Cu13Sb10 in #147, spin-restricted by r2SCAN+rVV10 -> theoretical energy band gap 0.00 eV
wurtzite ZnTe by HSE06+D3 -> theoretical minimum direct energy gap 2.45 eV, density 5.81 g/cm^3, energy relative to competing phases 7 meV per atom [measured: ZnTe (P63mc): band gap 2.3 eV (nanostructure, micro-photoluminescence of single nanowires at room temperature); ZnTe (cubic, F-43m): density 5.51 g/cm³ (298 K)]